Computed values

crystal, symmetry, method, result, expt.
B2 ScIr, Pm-3m, DFT (PBEsol), modulus of rigidity 70 GPa; tensile modulus 185 GPa, -
Pt4BeZn3, "P4/mmm, No. 123", DFT (r2SCAN), modulus of rigidity 79 GPa; tensile modulus 209 GPa, -
Ta2Si, I4/mcm, DFT (r2SCAN), modulus of rigidity 124 GPa; tensile modulus 315 GPa, -
Pd6In2As, "P-62m, No. 189", DFT (r2SCAN), modulus of rigidity 33.2 GPa; tensile modulus 92.4 GPa; Poisson's ratio σ 0.39; volumetric mass density 10.6 g/cc; inverse volume compressibility 137 GPa; Ranganathan–Ostoja-Starzewski anisotropy index 1.9, -
Zr3Pd4Bi4, Pm, DFT (r2SCAN), modulus of rigidity 26.5 GPa; tensile modulus 72.2 GPa; Poisson's ratio σ 0.36; volumetric mass density 10.2 g/cc; inverse volume compressibility 85.1 GPa; Ranganathan–Ostoja-Starzewski anisotropy index 1.1, -
Ca4SnTe5, "C2/m, No. 12", DFT (r2SCAN), modulus of rigidity 26 GPa; tensile modulus 63 GPa, -
PrCoGe2, "Cmcm, No. 63", DFT (r2SCAN), modulus of rigidity 53 GPa; tensile modulus 134 GPa, -
Fe5Ir7, "I-4m2, No. 119", DFT (r2SCAN), modulus of rigidity 117 GPa; tensile modulus 306 GPa, -
YCoO3, Pnma, r²SCAN+U, modulus of rigidity 111 GPa; tensile modulus 285 GPa; Poisson's ratio σ 0.28; volumetric mass density 6.35 g/cc; inverse volume compressibility 219 GPa; Ranganathan–Ostoja-Starzewski anisotropy index 0.33, -
CsCl-type ErMg, -, DFT (r2SCAN), modulus of rigidity 25.9 GPa; tensile modulus 65.5 GPa; Poisson's ratio σ 0.26; volumetric mass density 5.98 g/cc; inverse volume compressibility 46.1 GPa; Ranganathan–Ostoja-Starzewski anisotropy index 3.3, -
V4Mo3Ru, "P4/mmm, No. 123", DFT (r2SCAN), modulus of rigidity 101 GPa; tensile modulus 266 GPa; Poisson's ratio σ 0.32; volumetric mass density 8.77 g/cc; inverse volume compressibility 249 GPa; Ranganathan–Ostoja-Starzewski anisotropy index 0.57, -
Sc3Ru2Si4, "C2/m, No. 12", DFT (r2SCAN), modulus of rigidity 74.2 GPa; tensile modulus 188 GPa; Poisson's ratio σ 0.27; volumetric mass density 5.02 g/cc; inverse volume compressibility 132 GPa; Ranganathan–Ostoja-Starzewski anisotropy index 0.43, -
diindium pentatelluride(I), "Cc, No. 9", r²SCAN+rVV10, modulus of rigidity 10.5 GPa; tensile modulus 26.6 GPa; Poisson's ratio σ 0.27; volumetric mass density 5.86 g/cc; inverse volume compressibility 18.2 GPa; Ranganathan–Ostoja-Starzewski anisotropy index 0.39, -
HfNi2Si2, "I4/mmm, No. 139", DFT (r2SCAN), modulus of rigidity 86.0 GPa; tensile modulus 224 GPa; Poisson's ratio σ 0.30; volumetric mass density 8.76 g/cc; inverse volume compressibility 189 GPa; Ranganathan–Ostoja-Starzewski anisotropy index 0.22, -
brannerite-type ZnV2O6, C2/m, DFT (r2SCAN), modulus of rigidity 37.4 GPa; tensile modulus 93.1 GPa; Poisson's ratio σ 0.24; volumetric mass density 4.36 g/cc; inverse volume compressibility 28.0 GPa; Ranganathan–Ostoja-Starzewski anisotropy index 5.8, "bulk modulus = 129 GPa (monoclinic ambient phase, 300 K, high-pressure synchrotron powder XRD); ZnV2O6 (C2): density = 4350 kg/m³"
KCa2Y2Mg2Co6Si6, "I4/mmm, No. 139", r²SCAN+rVV10, modulus of rigidity 41 GPa; tensile modulus 98 GPa, -